- V<sub>2</sub>MgO<sub>5</sub> [#63], at 300 kelvin: r2SCAN+U a-axis lattice thermal conductivity 7.2 W/(m K), lattice thermal conductivity along the b axis 4.8 W/(m K), phonon thermal conductivity parallel to c 7.3 W/(m K)
- InNi<sub>2</sub>Nd<sub>2</sub> [#127]: r²SCAN ⟨q<sub>Bader</sub>⟩(Nd) 1.31 e, ⟨q<sub>Bader</sub>⟩(Ni) -0.98 e, ⟨q<sub>Bader</sub>⟩(In) -0.66 e
- ordered Hf<sub>0.5</sub>Zr<sub>0.5</sub>O<sub>2</sub> [#7], defect pair of a lanthanum dopant on a hafnium site and a silicon dopant on a hafnium site, chemically ordered alloy: HSE06 net spin moment at charge 0 1 μ_B
- NpCrCsS<sub>4</sub> [#2]: r2SCAN+rVV10 shifted to the HSE06 gap computed excess of the optical onset over the energy gap 0.10 eV, threshold energy for direct absorption of 10 per micrometer 1.24 eV, 589 nm absorption coefficient due to k-conserving transitions 19 per μm, theoretical maximum power conversion efficiency of a 0.5 μm thick solar cell from direct absorption 29.4 %
- Zn<sub>2</sub>SiO<sub>4</sub> [#148]: r2SCAN for the defects, against the other code's G0W0 band edges E<sub>CBM</sub>(G0W0) − E<sub>F</sub> at the n-type doping limit -0.27 eV
- MnMg<sub>2</sub>BiO<sub>6</sub> [#63]: r2SCAN+U (remark: has imaginary modes; without LO-TO splitting) highest Γ-point phonon frequency 911 1/cm
- In<sub>2</sub>Ca<sub>3</sub>Ge<sub>3</sub> [#63]: r²SCAN ρλ product along the least favorable axis 68.8 ×10⁻¹⁶ Ω m²
- ZnTeF6 [R-3]: r²SCAN average volume of zinc atoms by Bader partitioning 8.5 Å3, average volume of tellurium atoms by Bader partitioning 13.1 Å3, average volume of fluorine atoms by Bader partitioning 15.5 Å3
- ordered Cu<sub>2</sub>ZnSi<sub>0.5</sub>Ge<sub>0.5</sub>O<sub>2</sub>Te<sub>2</sub> [#38]: r²SCAN mass density 6.124 g/cm3, average nearest-neighbor distance 2.100 Å, length of lattice vector a 7.416 Å, lattice constant b 7.797 Å, cell parameter along the c axis 9.941 Å, mean distance between the oxygen site and the 4 closest atoms 2.088 Å
- NdRbGeS<sub>4</sub> [#11]: HSE06 (remark: 4f levels left out) computed minimum direct band gap 3.30 eV
- Fm-3m Co<sub>2</sub>MnAl(111) on top of P-3m1 HfTe<sub>2</sub>(0001): r2SCAN+rVV10 W<sub>sep</sub> 2.06 J m⁻², shortest interatomic distance across the interface 2.53 Å, CPD -0.64 eV
- CoMn [#221]: PBEsol V/N 11.1 Å^3/atom
- Ba5GeSi2 [I4/mcm]: r²SCAN density of electronic states at ε<sub>F</sub> 0.35 per eV per atom
- Cs2CeCl4F2 [C2/m]: r2SCAN+rVV10 electron effective mass m<sub>n</sub>* (density of states) 43 m₀, effective DOS N<sub>c</sub> (T = 300 K) 7e+21 per cm³, E<sub>CB2</sub> − E<sub>CB1</sub> 0.15 eV, effective mass of a hole (m*<sub>h</sub>) 5.3 m₀, hole DOS mass m<sub>dh</sub> 9.9 m₀, 300 K effective density of valence-band states N<sub>V</sub> 7.8e+20 per cm³
- non-crystalline 57.8HfO<sub>2</sub>·26.6SiO<sub>2</sub>·9.2Lu<sub>2</sub>O<sub>3</sub>·6.4Al<sub>2</sub>O<sub>3</sub>: r2SCAN+rVV10 (remark: a learned potential made the glass) isochoric specific heat capacity from harmonic phonons at 100 K 0.133 J/(g K), isochoric specific heat capacity from harmonic phonons at 150 K 0.199 J/(g K), isochoric specific heat capacity from harmonic phonons at 200 K 0.252 J/(g K), isochoric specific heat capacity from harmonic phonons at 250 K 0.293 J/(g K), isochoric specific heat capacity from harmonic phonons at 300 K 0.325 J/(g K), isochoric specific heat capacity from harmonic phonons at 400 K 0.368 J/(g K)
- ScAgSeS [#160]: HSE06 computed minimum direct band gap 2.75 eV, computed band-gap energy (incl. SOC) 1.84 eV
- Rh<sub>3</sub>V [#221], (001) plane strained biaxially by +0.8%: vdW-DF-C09 V/N 13.4 Å^3/atom [experiment: unstrained Rh3V (Pm-3m): volume = 13.55 Å³/atom (diffraction)]
- PdSrAsO<sub>6</sub> [#149]: r²SCAN ρλ product along the least favorable axis 149 ×10⁻¹⁶ Ω m², transport spin polarisation -100 %
- Al<sub>16</sub>Pd<sub>7</sub>Zr<sub>6</sub> [#225], (331) surface: PBEsol γ<sub>surf</sub> 1.86 J m⁻²
- Ag2CdZn3Ga2S8 [P1]: r²SCAN frequency ω of the strongest infrared-active mode 286 1/cm, integrated IR intensity (strongest peak) 479 km/mol, total IR intensity 4285 km/mol, frequency of the highest polar LO mode 381 1/cm
- CaGeO3 [I41/a], La on Ca's site, site 8e at 0 0.25 0.37: r2SCAN with HSE06 band edges number of unpaired electrons per defect of charge +1 0.00, number of unpaired electrons per defect of charge 0 1, number of unpaired electrons per defect of charge -1 0.00
- Al<sub>2</sub>Mg<sub>2</sub>BaN<sub>4</sub> [#8], at 600 kelvin: r²SCAN phononic part of the thermal conductivity 5.9 W/(m K), isotopically pure κ<sub>ph</sub> 5.9 W/(m K), lattice thermal conductivity at a grain size of 100 nm 4.2 W/(m K), thermal diffusivity of the lattice 2.0 mm²/s, ρc_v 2.95 MJ/(m³ K), heat-capacity-weighted relative anharmonic linewidth (% of phonon frequency) 2.2
- AlSrGeF [#129], holes: HSE06+SOC maximum S²σ/τ at 300 K 21 ×10¹⁰ W/(m K² s), maximum S²σ/τ at 600 K 36 ×10¹⁰ W/(m K² s), maximum S²σ/τ at 900 K 54 ×10¹⁰ W/(m K² s)
- C<sub>7</sub>H<sub>8</sub>BrNO<sub>2</sub>S [#14]: r2SCAN+rVV10 enthalpy of formation -0.22 eV atom⁻¹